Compound & Symmetry & System & experiment & Method & Theoretical band gap [eV] \\
\hline
LiSb3O8 & P21/c & at 3 GPa & - & r²SCANh & 2.74 \\
Th$_2$Rh & No. 140 & - & - & r²SCAN+rVV10 & 0.00 \\
Ba$_2$TiSnO$_6$ & No. 38 & - & - & HSE06 & 3.81 \\
cubic perovskite cesium cadmium bromide & - & - & CsCdBr3 (P63/mmc): optical gap 4.1 eV (experimental value quoted from earlier work) & r²SCAN & 1.42 \\
ordered In$_{0.5}$Ga$_{0.5}$P$_{0.5}$Sb$_{0.5}$ & No. 160 & +0.75% biaxial strain in the (0001) plane & - & r²SCAN & 0.35 \\
Mg5GeAs2 & R-3m & - & - & HSE06 & 0.98 \\
VTaSi$_2$ & No. 187 & - & - & PBE & 0.00 \\
Li$_3$Al$_2$H$_8$(BH$_4$) & No. 14 & - & - & r²SCAN & 5.35 \\